We ran r2SCAN on Sr2ZnAl3 (Cm) and found that its mean atomic volume is 24.6 Å³/atom.
When Rb6SeI2Cl2 (C2/m) is calculated with r2SCAN+rVV10, the principal EFG component V_zz at the Se site is 3.16 ×10²¹ V/m², the η of the EFG at Se is 0.28, the principal EFG component V_zz at the I site is -0.62 ×10²¹ V/m², the η of the EFG at I is 0.72, the magnitude of the I quadrupole coupling constant is 10.3 MHz and the maximum iodine nuclear quadrupole resonance (NQR) frequency is 2.86 MHz.
We ran r2SCAN with HSE06 band edges on Al_{Mg} in MgSiAsP (I2_12_12_1) (in the growth that favours it most) and found that its formation energy at the VBM for charge state +1 is -0.61 eV and its formation energy at the VBM for charge state 0 is 1.23 eV.
When ordered CdSe0.5S0.5 (P3m1) is calculated with r2SCAN+rVV10, the conduction-band effective mass is 0.14 m₀.
We ran r2SCAN+rVV10 on K4La3PrSe8 (R-3m) and found that its DOS effective mass m_d* of the conduction band is 0.98 m₀, its N_C (300 K) is 2.4e+19 per cm³, its energy offset of the second conduction band from the first is 0.02 eV, its hole eff. mass is 1.1 m₀, its hole DOS mass m_dh is 1.9 m₀ and its valence band effective density of states N_v at 300 K is 6.4e+19 per cm³.
When CaSiN2 (P2_1/c) is calculated with r2SCAN with spin–orbit coupling, the hole-band spin splitting is 0.00 meV, the VB spin-splitting coefficient α is 0.00 eV Å, the conduction-band spin splitting is 0.00 meV and the spin-splitting parameter α of the conduction band is 0.00 eV Å.
We ran r2SCAN+U on pyroxene-type FeGeO3 (at 600 K) and found that its frequency below which phonons contribute 50% of κ_L is 65 cm-1 and its frequency below which phonons contribute 90% of κ_L is 193 cm-1.
When ScFe4Ge2 (P42/mnm) is calculated with r2SCAN, the mean atoms-in-molecules (AIM) charge on Sc is 1.58 e, the mean atoms-in-molecules (AIM) charge on Fe is 0.06 e and the mean atoms-in-molecules (AIM) charge on Ge is -0.91 e.
When a neutral Ca vacancy (site 1 of 3) in Ca3Y (P4/nmm) (32-atom cell, Ca-rich) is calculated with SevenNet-l3i5 (machine-learned potential), the E_f is 0.67 eV.
When BaB2S4 (Cc) is calculated with r2SCAN, the maximum phonon frequency is 916 cm-1, the highest LO phonon frequency at Γ is 916 cm-1, the ⟨ω_ph⟩ is 345 cm-1, the Debye temperature from the mean phonon frequency is 662 K, the maximum phonon gap is 132 cm-1 and the E_ZPE is 64.2 meV atom⁻¹.
When amorphous In57Ga33Al10 oxide is calculated with r2SCAN+rVV10 (remark: a learned potential made the glass), the specific mass is 6.05 g/cc.
When NaLiOsBr6 (P-31c) is calculated with r2SCAN+rVV10, the m_h* (ab plane) is 5.8 m₀ and the hole effective mass along c is 3.4 m₀.
We ran r2SCAN+rVV10 on SnP2S6 in bilayer form and found that its perpendicular interlayer spring constant per unit area (k_⊥) is 49.6 GPa/nm, its in-plane interlayer spring constant per unit area (k_∥) is 12.5 GPa/nm and its vertical gap between the layers' outermost atomic centres is 3.206 Å.
When P63/mmc Pt2B(0001) on P42/nmc HfO2(001) is calculated with r2SCAN+rVV10, the shortest film–substrate distance is 2.09 Å and the interfacial dipole shift is 0.53 eV.
We ran MACE-MPA-0 (machine-learned potential) on Ta4W4CuRu (Cmmm) and found that its mean atomic volume is 16.3 Å³/atom.
When Ba3SnGe2O8 (P-3m1) is calculated with r2SCAN with spin–orbit coupling, the hole-band spin splitting is 0.00 meV, the VB spin-splitting coefficient α is 0.00 eV Å, the conduction-band spin splitting is 0.00 meV and the spin-splitting parameter α of the conduction band is 0.00 eV Å.
When FeIr3 (Cmcm) is calculated with PBEsol, the total magnetic moment per atom is 0.00 Bohr magnetons per atom.
When BiGaO3 (010)/rhombohedral MoS2 (0001) is calculated with r2SCAN+rVV10, the work of interfacial separation is 0.24 J m⁻², the shortest film–substrate distance is 3.54 Å and the interfacial dipole shift is -0.15 eV.
We ran optB88-vdW on Ag2Nb3Se6Te(010) surface (Amm2) (5.1 Å film) and found that its work function Φ is 5.02 eV.
We ran r2SCAN on La2PdGa (P4/mmm) and found that its electronic density of states near the Fermi level (within about 0.2 eV) is 0.573 states/eV per atom, its mean Fermi speed is 4.077 10⁵ m/s, its ħω_p (directional average) is 3.506 eV, its basal-plane Drude plasma energy ħω_p is 3.659 eV, its ħω_p,c is 3.178 eV and its orientation-averaged ρλ product is 21.37 10⁻¹⁶ Ω m².
When TiPtHg (P4/nmm) (+2.4% shear strain between [100] and [001]) is calculated with r2SCAN, the electronic density of states near the Fermi level (within about 0.2 eV) is 0.787 states/eV per atom, the E_strained − E_unstrained is 0.982 meV atom⁻¹ and the τ_shear is 0.778 GPa.
When rock salt ZrC (Fm-3m) is calculated with SCAN, the longitudinal acoustic velocity (v_L) is 8.36 km s⁻¹, the transverse sound velocity v_t is 5.11 km s⁻¹ and the T_Debye is 713 K. Measurements on it find a longitudinal speed of sound of 8.24 km/s (298 K) and a Debye temperature of 700 K (from elastic constants, per gram-atom basis, average or preferred value).
We ran r2SCAN+rVV10 on LaSe3 in bilayer form (remark: this method failed a lab check: work of separation) and found that its interlayer separation energy is 0.346 J m⁻².
We ran r2SCAN+rVV10 shifted to the HSE06 gap on CsLiSbCl6 (P312) and found that its calculated blueshift of the absorption onset from the bandgap is 0.09 eV, its direct absorption edge (α = 10 μm⁻¹) is 3.16 eV, its direct contribution to the absorption coefficient at 589 nm is 0.00 per μm and its photovoltaic efficiency limit of a 0.5 μm film from direct optical transitions is 3.8 %.
When ZrN (P-62m) (+1.2% biaxial strain in the (0001) plane) is calculated with PET-OMAD-S (machine-learned potential), the mean atomic volume is 13.1 Å³/atom. Experimentally, unstrained ZrN (Fm-3m) has a volume of 11.99 Å³/atom (diffraction).
We ran r2SCAN with spin–orbit coupling on mobile electrons in Sr3GaP3 (Cmce) (remark: The undoped crystal's own electrons and holes change the coefficient by 10 μV/K or more up to 10¹⁸ per cm³ at 900 K, and the second set's often at heavier doping and lower temperature too. Those values hang on the gap, and on giving electrons and holes the same relaxation time. r2SCAN usually makes a gap too narrow. HSE06 gives these bands a gap of 1.37 eV) and found that its S at carrier concentration 1e+18 cm⁻³ and T = 900 K is -549 μV/K, its S at carrier concentration 1e+19 cm⁻³ and T = 900 K is -381 μV/K, its S at carrier concentration 1e+20 cm⁻³ and T = 900 K is -199 μV/K and its S at carrier concentration 1e+21 cm⁻³ and T = 900 K is -75 μV/K.
When WSi (P4/nmm) (-1% uniaxial strain along [100]) is calculated with PET-OMAD-S (machine-learned potential), the E_strained − E_unstrained is 0.924 meV atom⁻¹ and the uniaxial stress (tension positive) is -2.131 GPa.
When electrons in Zn2TeSe (P-4m2) is calculated with HSE06 with spin–orbit coupling, the S at carrier concentration 1e+18 cm⁻³ and T = 900 K is -393 μV/K, the S at carrier concentration 1e+19 cm⁻³ and T = 900 K is -206 μV/K and the S at carrier concentration 1e+20 cm⁻³ and T = 900 K is -87 μV/K.
We ran HSE06 on Ba3CuRu2O9 (P21/m) and found that its calculated E_g is 2.66 eV.
When CsErCdSe3 (Cmcm) is calculated with r2SCAN+rVV10, the electron m* (∥ a) is 0.26 m₀, the electron effective mass along c is 0.98 m₀ and the electron effective mass along [010] is 1.2 m₀.
We ran r2SCAN+U+rVV10 on K5MnCl8 (Cmmm) and found that its electron m* (∥ a) is 18 m₀ and its electron effective mass along c is 27 m₀.
When C13H12Cl3N3Zn (P-1) is calculated with r2SCAN+rVV10, the number of electrons in occupied 2p states per N atom is 3.9, the nitrogen 2p band centre (filled states only, valence band top at zero) is -6.36 eV, the number of electrons in occupied 1s states per H atom is 0.6, the hydrogen 1s band centre (filled states only, valence band top at zero) is -6.72 eV, the number of electrons in occupied 3d states per Zn atom is 10 and the zinc 3d band centre (filled states only, valence band top at zero) is -5.92 eV.